Calculated properties

## CaIr2SiGe (I4mm), biaxial ε_∥ = +1%, (100) plane
DFT-r2SCAN results
lattice constant c: 10.27 Å
density: 9.965 g/cm³
mean distance to the nearest neighbour: 2.550 Å
shortest distance from Si to its first shell of neighbours: 2.361 Å
longest distance from Si to its first shell of neighbours: 2.596 Å
strain normal to the (100) plane: -0.625 %

## ordered Mg0.5Zn0.5S0.5Se0.5 (R3m), biaxial ε_∥ = -1.6%, (10-10) plane
DFT-r2SCAN results
lattice constant c: 19.29 Å
density: 3.736 g/cm³
mean distance to the nearest neighbour: 2.380 Å
shortest distance from Zn to its first shell of neighbours: 2.324 Å
longest distance from Zn to its first shell of neighbours: 2.458 Å
strain normal to the (10-10) plane: 1.428 %

## ilmenite CdSnO3, uniaxial [1-100] strain of +2.4%
DFT-HSE06 results
lattice constant c: 14.99 Å
density: 7.089 g/cm³
mean distance to the nearest neighbour: 2.083 Å
shortest distance from Cd to its first shell of neighbours: 2.215 Å
longest distance from Cd to its first shell of neighbours: 2.557 Å
mean transverse strain: -0.828 %
lab value: unstrained CdSnO3 (ilmenite, R-3): a = 5.453, c = 14.96 Å (298 K); unstrained CdSnO3 (perovskite type, Pnma): density 7.615 g/cm³ (X-ray cell volume)

## ZrNbPd12Sb2 (I4/mmm), uniaxial [100] strain of +0.8%
DFT-r2SCAN results
lattice constant c: 7.903 Å
density: 11.06 g/cm³
mean distance to the nearest neighbour: 2.781 Å
shortest distance from Zr to its first shell of neighbours: 2.798 Å
longest distance from Zr to its first shell of neighbours: 2.856 Å
mean transverse strain: -0.297 %

## K2MoOCl5 (I4mm), uniaxial [100] strain of -2%
DFT-r2SCAN results
lattice constant c: 9.480 Å
density: 2.667 g/cm³
mean distance to the nearest neighbour: 2.477 Å
shortest distance from Cl to its first shell of neighbours: 2.399 Å
longest distance from Cl to its first shell of neighbours: 2.527 Å
mean transverse strain: 0.580 %

## AgAlS2 (P3m1), biaxial ε_∥ = +1%, (10-10) plane
DFT-HSE06 results
lattice constant c: 6.926 Å
density: 4.434 g/cm³
mean distance to the nearest neighbour: 2.411 Å
shortest distance from S to its first shell of neighbours: 2.375 Å
longest distance from S to its first shell of neighbours: 2.797 Å
strain normal to the (10-10) plane: -0.697 %
lab value: unstrained AgAlS2 (chalcopyrite, I-42d): density 3.94 g/cm³; unstrained AgAlS2 (P3m1): a = 3.5, c = 6.84 Å (diffraction)

## CuBiOTe (P4/nmm), uniaxial [100] strain of +1.5%
DFT-r2SCAN results
lattice constant c: 9.585 Å
density: 8.789 g/cm³
mean distance to the nearest neighbour: 2.494 Å
shortest distance from O to its first shell of neighbours: 2.345 Å
longest distance from O to its first shell of neighbours: 2.366 Å
mean transverse strain: -0.461 %
lab value: unstrained CuBiOTe (P4/nmm): a = 4.039, c = 9.527 Å (293 K, neutron powder diffraction)

## La2Au3Al4Ge (P-4m2), -1% uniaxial strain along [100]
DFT-r2SCAN results
lattice constant c: 10.44 Å
density: 8.454 g/cm³
mean distance to the nearest neighbour: 2.714 Å
shortest distance from Au to its first shell of neighbours: 2.502 Å
longest distance from Au to its first shell of neighbours: 2.615 Å
mean transverse strain: 0.323 %

## Sr2PdLiAs2 (P-6m2), uniaxial [010] strain of +0.5%
DFT-r2SCAN results
lattice constant c: 8.631 Å
density: 5.126 g/cm³
mean distance to the nearest neighbour: 2.769 Å
shortest distance from As to its first shell of neighbours: 2.512 Å
longest distance from As to its first shell of neighbours: 2.519 Å
mean transverse strain: -0.126 %

## ZrAs2O6F2 (P-3m1)
r2SCAN+D3(BJ) results
remark: doubtful
lattice constant c: 5.663 Å

## RhPtNiAl3 (P4mm), Cd_Al (next to 6 Al, 4 Pt and 4 Rh), site fraction 1/12
DFT-r2SCAN results
remark: doubtful: two programs disagree under PBEsol
lattice constant c: 9.343 Å